Compound & Symmetry & System & Functional & Atomic volume [Å3/atom] & observed \\
\hline
Sc3Au4In & P4/mmm & - & r²SCAN & 19.3 & - \\
Na2BiScO4 & P2/m & - & r²SCAN & 13.3 & - \\
Sr2ZrTaO6 & Fm-3m & - & PBEsol+U & 13.6 & - \\
BaMgO2 & P3_121 & - & r²SCAN & 17.0 & - \\
Sc6AlSn & P4/mmm & - & BEEF-vdW & 22.2 & - \\
Mo0.639W0.361Se2 & P63/mmc & random alloy & r2SCAN+rVV10 & 20.7 & - \\
Ni4Ag3 & I4/mmm & - & GGA-PBEsol & 13.1 & - \\
RuAsSe & Pc & - & vdW-DF-cx & 17.5 & - \\
Ta4Mo3 & C2/m & - & PET-OMAD-S (machine-learned potential) & 16.5 & - \\
TiIn2AlO6 & R3 & - & GGA-PBEsol & 10.9 & - \\
MgIn2SnAs4 & Fmm2 & - & PET-MAD-S 1.6 (machine-learned potential) & 28.1 & - \\
Li4CrO5 & C2/c & - & r²SCAN & 9.4 & - \\
BaGdO3 & R-3c & - & MACE-MPA-0 (machine-learned potential) & 17.1 & - \\
stannous oxide & R3 & - & r2SCAN+rVV10 & 18.2 & SnO (P4/nmm): volume 17.48 Å³/atom (diffraction) \\
GaAl2P3 & Imm2 & - & r²SCAN & 20.4 & - \\
yavapaiite-type BaSnP2O8 & - & - & GGA-PBEsol & 14.1 & volume 14.13 Å³/atom (293 K, diffraction) \\